First-principles data

## Ag2SiS3(100) surface (P2_1/c), top layer Ag, then S, from the bulk band edges
HSE06 results
surface ionization energy: 6.16 eV

## hexagonal YH3O3(0001) surface, thickness t = 5.2 Å
vdW-DF-cx results
surface ionization energy: 5.50 eV

## ilmenite-type calcium stannate(10-14) surface, top layer O, then 2 O, from the bulk band edges
r2SCAN results
surface ionization energy: 7.10 eV
expt.: CaSnO3 (Pnma): surface ionisation energy = 8.305 eV (film, 12 nm, in situ UPS)

## Ba3MnSn2O9(0001) surface (P-3m1), top layer half a plane of Mn, then BaO3, from the bulk band edges
HSE06 results
surface ionization energy: 5.26 eV